r2SCAN predicts that Al1 Co2 Hf2 Ir2 Mg1 (P-4m2, #115) has a NN Hf–Co separation of 2.67 Å, a NN Hf–Ir separation of 2.67 Å, a NN Ir–Al separation of 2.67 Å and a NN Mg–Co separation of 2.72 Å.
r2SCAN predicts that Ag2 Cu1 S4 Si1 (I-4, #82) has a saturation magnetization of 0.067 T and a spin polarization ratio at the Fermi level of -42 %.
Boltzmann equation in PET-MAD, on a structure that the potential relaxed and DFT didn't predicts that Ge4 Hf4 O20 Pb1 Sr3 (P2, #3) (temperature: 300) has a fractional contribution of the wave-like channel to κph at T = 300 K from the BTE using a machine-learning potential (MLP) of 40.76 %, a τ_4ph⁻¹/τ_tot⁻¹ for heat-carrying phonons at T = 300 K (machine-learned potential, Boltzmann equation) of 9.6 %, a phonon mean free path at 50% cumulative lattice thermal conductivity at 300 K (BTE, machine-learning potential) of 2.6 nm, an aa component of the lattice thermal conductivity tensor at 300 K (phonon Boltzmann equation, ML interatomic potential) of 1.42 W/mK, a lattice thermal conductivity along the b axis at 300 K from the Boltzmann transport equation with a machine-learning potential of 1.03 W/mK and a MLIP-based BTE lattice thermal conductivity along c at 300 K of 1.33 W/mK.
r2SCAN gives Ti5B2Te (I4/mcm) a bulk elastic modulus of 146 GPa.
Boltzmann equation in PET-MAD, on a structure that the potential relaxed and DFT didn't gives LuCuSe2 (P3m1) (temperature: 300) a MLIP-BTE ⟨κ_lat⟩ at 300 K of 3.56 W/mK, a maximum directional lattice thermal conductivity κ_lat at T = 300 K (BTE with MLIP force constants) of 3.98 W/mK, a min. principal κL (300 K, BTE, MLIP) of 2.70 W/mK, a ratio of κL along the most conductive direction to that along the least conductive at 300 K (Boltzmann transport, ML interatomic potential) of 1.47, an average isotopically pure lattice thermal conductivity at 300 K (BTE, machine-learning potential) of 3.57 W/mK and an average phonon linewidth-to-frequency ratio at 300 K from the Boltzmann transport equation with a machine-learned interatomic potential of 3.24 %.
PBEsol gives Ti4NbCo5 (P4/mmm) (-2.4% biaxial strain in the (100) plane) a c lattice constant of 15.09 Å, a D_calc of 7.604 g/cm^3, a ⟨dNN⟩ of 2.507 Å, a shortest Ti nearest-neighbour distance of 2.438 Å, a distance from titanium to the furthest atom in its first coordination sphere of 2.539 Å and a (100) out-of-plane strain of 4.009 %.
an estimate of Ce³⁺'s light (r²SCAN+U ΔSCF and a learned potential's force constants) predicts that Gd2 O8 Rb4 Sr1 Th1 (C2/m, #12) has an estimated Stokes shift of the Ce³⁺ emission of 0.35 eV and an estimated spectral width of each of the two luminescence bands of trivalent cerium at 300 K of 251 meV.
r²SCAN+U gives Mo1 O6 Ti1 V1 (P4_2nm, #102) (remark: has imaginary modes) a phonon ω_min (imaginary modes negative) of -247 1/cm and a max. phonon frequency of 790 1/cm.
r2SCAN predicts that Ba3Cu6SiGe2 (C2/m) (+1.5% biaxial strain in the (001) plane) has a lattice constant a of 7.419 Å, a lattice constant b of 12.85 Å, a c lattice constant of 6.135 Å, a D_calc of 5.999 g/cm^3, a ⟨dNN⟩ of 2.637 Å and a shortest Ba nearest-neighbour distance of 3.138 Å.
r²SCAN+rVV10 with HSE06 band edges predicts that the trigonal Si3N4(10-10)/MgGeN2(010) heterojunction has a ΔEv (film relative to the substrate) of 0.80 eV and a ΔEc (film relative to the substrate) of 2.77 eV.
HSE06 gives zincblende gallium bismuthide a calculated band gap of 0.00 eV.
r²SCAN+rVV10 gives Br6 Cs1 H1 Ir1 (P1, #1) a mh* (4° from a) of 2.8 m₀, a mh* (7° from b*) of 4.7 m₀ and a hole effective mass at 8 degrees from the crystallographic c direction of 7.9 m₀.
r²SCAN+U predicts that the (10-11) facet of Ag4 Mn3 O8 (R32, #155) (remark: may be polar) has a surface formation energy of 0.92 J/m².
HSE06 predicts that a randomly mixed alloy of CuAlxRh1−xO2 (x = 0.5) (R-3m, #166) has a calculated Eg^SOC of 2.86 eV.
PBEsol predicts that Al3 Co2 Mn1 (P4/mmm, #123) has an electrical resistivity along the a axis at 300 K of 14 μΩ cm and a c-axis resistivity at 300 K of 18 μΩ cm.
r²SCAN+rVV10 predicts that K2NaYI6 (R3) has a Bader volume averaged over K sites of 23.5 Å^3, a Bader volume averaged over Na sites of 10.1 Å^3, a Bader volume averaged over Y sites of 15.9 Å^3 and a Bader volume averaged over I sites of 56.3 Å^3.